At the HSE level, the (101) surface of Cd3Te2Se (Cc) (ending in Cd over CdTe2Se, from the bulk band edges) shows an E<sub>vac</sub> − E<sub>VBM</sub> of 5.86 eV.
At the r²SCAN+U+rVV10 level, Mn<sub>7</sub>As<sub>10</sub>O<sub>18</sub>Br<sub>8</sub> (P-1, #2) shows an exfoliation energy per unit area of 15.5 meV/Å².
According to r²SCAN, Cu<sub>2</sub>PtS<sub>4</sub> (Imma, #74) has a colour parameter L* of 71, a CIE 1976 a* coordinate of 1, a b* value of -3 and a CIELAB chroma C* of 3.
At the HSE06 + SOC level, InP/In<sub>0.5625</sub>Ga<sub>0.4375</sub>As<sub>0.8125</sub>P<sub>0.1875</sub> on InP(001) shows a conduction band offset E<sub>c</sub>(second layer) − E<sub>c</sub>(first layer) of -0.231 eV, a valence band offset E<sub>v</sub>(first layer) − E<sub>v</sub>(second layer) of -0.388 eV, a calculated bandgap of the first layer of 1.384 eV and a calculated bandgap of the second layer of 0.766 eV.
At the r²SCAN level, tetragonal lanthanum dicarbide (I4/mmm, #139) shows an imaginary part of the dielectric constant due to interband transitions at 3 eV of 2.2 and an imaginary part of the dielectric constant due to interband transitions at 5 eV of 1.8.
According to r²SCAN+rVV10 with HSE06 band edges, MgF<sub>2</sub>(101) (P4<sub>2</sub>/mnm) grown on ZnPdF<sub>6</sub>(11-20) (R-3) has a valence band offset E<sub>v</sub>(film) − E<sub>v</sub>(substrate) of -0.0684 eV and a conduction band offset E<sub>c</sub>(film) − E<sub>c</sub>(substrate) of 5.66 eV.
According to r²SCAN, AuPdIn (C2/m, #12) has a resistivity ρ at 300 K of 12.7 μΩ cm.
According to r²SCAN, CaZrIrO<sub>6</sub> (P-31c, #163) has a linear pressure coefficient of E<sub>g</sub> of -10.1 meV/GPa, a calculated hydrostatic deformation potential of the gap (dE_g/dlnV) of 0.93 eV, a calculated direct-gap volume deformation potential a<sub>V</sub> of 0.89 eV, a fractional change in magnetic moment per fractional change in volume of 0.12 and a bulk modulus of 92.7 GPa.
According to HSE06 + SOC, BaPdAs<sub>2</sub> (Cmcm, #63) has a S (undoped, τ ∝ 1/DOS, 300 K) of -7 μV K⁻¹, a S (undoped, τ ∝ 1/DOS, 600 K) of -16 μV K⁻¹ and a S (undoped, τ ∝ 1/DOS, 900 K) of -19 μV K⁻¹.
At the self-consistent phonons (a learned potential corrected by r²SCAN, on DFT's structure as the potential relaxed it when warm) level, Mo<sub>3</sub>Al<sub>2</sub>C (P4<sub>1</sub>32, #213) (temperature: 300) shows a minimum static SCPH frequency in the supercell at 300 K with a machine-learned potential corrected to r2SCAN of -26 cm-1, a lowest cell-doubling ω<sub>static</sub> (SCPH, 300 K, r2SCAN-corrected MLP) of 36 cm-1, a static frequency of the lowest Γ-point optical phonon at 300 K from SCPH with an r2SCAN-corrected potential of -26 cm-1, a degree of anharmonicity at 300 K with zero-point vibrations included (SCPH, ML potential corrected to r2SCAN) of 0.25, an equilibrium volume at 300 K (SCPH, r2SCAN-corrected MLIP) of 13.55 Å^3/atom and a vibrational free energy F<sub>vib</sub> at T = 300 K (SCPH, r²SCAN-corrected ML potential) of 13.5 meV/atom.
At the HSE level, aluminum on the boron site paired with aluminum on the boron site in h-boron nitride (remark: Al_B–Al_B(0) has rearranged away from the named sites) shows a complex binding energy (energy cost of separating the pair) for (Al<sub>B</sub>–Al<sub>B</sub>)<sup>0</sup> from Al<sub>B</sub><sup>0</sup> + Al<sub>B</sub><sup>0</sup> of 0.44 eV.
At the r²SCAN level, TaMoS<sub>3</sub> (P2<sub>1</sub>/m, #11) shows a mean atomic volume of 17.3 Å^3/atom.
At the HSE06 + SOC level, electrons in Rb4H4Te2O10·10H2O (P-1) shows a thermoelectric power at 900 K and a carrier density of 1e+18 cm⁻³ of -608 μV K⁻¹, a thermoelectric power at 900 K and a carrier density of 1e+19 cm⁻³ of -410 μV K⁻¹, a thermoelectric power at 900 K and a carrier density of 1e+20 cm⁻³ of -219 μV K⁻¹ and a thermoelectric power at 900 K and a carrier density of 1e+21 cm⁻³ of -56 μV K⁻¹.
At the r²SCAN level, CoAg7 (Fm-3m) (remark: not the ground state) shows a formation energy per atom of 0.13 eV/atom.
At the r²SCAN+rVV10 with HSE06 band edges level, C on O's site in PtO2N2 (R-3m) (remark: further charges may be stable) shows a ZPL for capture of a valence-band hole (initial charge state -1) of 2.34 eV, an E<sub>rel</sub> (h⁺ capture at q = -1) of 0.49 eV, a ⟨ħω⟩ (h⁺ capture, initial q = -1) of 62 meV, a lower-bound estimate of the Huang–Rhys parameter S for hole trapping in charge state -1 of 7.9, a classical energy barrier for hole capture by multiphonon emission at charge -1 of 1.75 eV and a vertical emission energy for radiative hole capture by the -1 state of 1.85 eV.
At the r²SCAN level, Mg<sub>3</sub>CrN<sub>3</sub> (Cmcm, #63) shows a linear pressure coefficient of E<sub>g</sub> of -6.4 meV/GPa, a calculated hydrostatic deformation potential of the gap (dE_g/dlnV) of 0.79 eV, a calculated direct-gap volume deformation potential a<sub>V</sub> of 0.67 eV, a fractional change in magnetic moment per fractional change in volume of 0.49 and a bulk modulus of 122 GPa.
According to PET-OMat-S (machine-learned potential), Magnéli phase Ti<sub>9</sub>O<sub>17</sub> has a mean atomic volume of 10.8 Å^3/atom. In the lab, Ti9O17 (P-1) shows a volume of 10.53 Å³/atom (diffraction).
According to HSE06 + SOC, p-type carriers in orthorhombic calcium hafnate has a (S²σ/τ)_max at T = 300 K of 11 ×10¹⁰ W/(m K² s), a (S²σ/τ)_max at T = 600 K of 22 ×10¹⁰ W/(m K² s) and a (S²σ/τ)_max at T = 900 K of 28 ×10¹⁰ W/(m K² s).
According to r²SCAN, TaFeIr<sub>2</sub> (I-4m2, #119) (remark: not the ground state; without LO-TO splitting) has a highest phonon wavenumber at q = 0 (without LO–TO splitting) of 235 cm-1.
According to r²SCAN, Cu2ZnSnS4 (P-42c) has an average on-site force constant of Cu of 61 N/m, an average on-site force constant of Zn of 103 N/m, an average on-site force constant of Sn of 207 N/m and an average on-site force constant of S of 147 N/m.
According to r²SCAN with HSE06's shift, amorphous Al<sub>2</sub>O<sub>3</sub>–Li<sub>2</sub>O (67 mol% Al<sub>2</sub>O<sub>3</sub>, 33 mol% Li<sub>2</sub>O) (remark: a learned potential made the glass) has a calculated optical band gap E<sub>g</sub> from the Tauc plot of 5.519 eV and a refractive index n at λ = 633 nm of 1.627.
According to r²SCAN, sodium selenite (P2<sub>1</sub>/c, #14) has an ion-clamped dielectric constant of 2.76, an ionic permittivity of 3.67, a RI of 1.66, a birefringence Δn of 0.103, a sub-gap reflectivity R of 0.062 and an electronic contribution to the polarizability of 7.27 Å³ per formula unit.
According to r²SCAN, Ca3C3Cl2 (Cmcm) has an average volume of calcium atoms by Bader partitioning of 13.3 Å3, an average volume of carbon atoms by Bader partitioning of 16.9 Å3 and an average volume of chlorine atoms by Bader partitioning of 28.7 Å3.
According to r²SCAN, Y<sub>2</sub>MgPt<sub>3</sub>Ga<sub>4</sub> (P-4m2, #115) has a calculated E<sub>g</sub> (with SOC) of 0.00 eV.
According to r²SCAN with HSE06 band edges, a zirconium interstitial in barium zirconate (R-3c, #167) has a number of unpaired electrons in the +4 charge state of 0.00, a number of unpaired electrons in the +3 charge state of 1, a number of unpaired electrons in the -1 charge state of 3 and a number of unpaired electrons in the -2 charge state of 0.00.
At the DD-RSH-CAM level, zinc in an interstitial position in anatase titanium dioxide (remark: further charges may be stable) shows a full width at half maximum of the emission band at 300 K for hole capture at charge +1 of 0.72 eV.
At the GGA-PBEsol level, Ga<sub>7</sub>P<sub>5</sub>Sb<sub>2</sub> (R3m, #160) shows a B<sub>0</sub> of 70 GPa.
According to r²SCAN, the (310) surface of Mg13Al14 (Im-3m) (ending in Mg over Mg2Al2) has a vacuum work function of 3.72 eV.
According to PET-OMAD-S (machine-learned potential), GaB3N3As (R3m) (on the lattice of AlB3N3As) has a lowest q = 0 optical phonon frequency ν<sub>opt</sub> (minus sign if imaginary) of 102.4 cm-1.
According to r²SCAN+U, ZnFeCrO4 (Imma) has an energy above hull (E<sub>hull</sub>) of 0.0 meV/atom and a mass per unit volume of 5.34 g/cm3.
According to EV93, Sc<sub>4</sub>CoAg<sub>3</sub> (P4/mmm, #123) has a density of states within about 0.2 eV of the Fermi energy of 0.812 states/eV per atom, a near-E<sub>F</sub> spin polarization of 2.46 % and a largest single-site spin moment (m<sub>max</sub>) of 0.990 Bohr magnetons.
At the PET-OMat-S (machine-learned potential) level, Ta<sub>5</sub>Cr<sub>3</sub> (P4/mmm, #123) shows a lowest q = 0 optical phonon frequency ν<sub>opt</sub> (minus sign if imaginary) of 38.68 cm-1.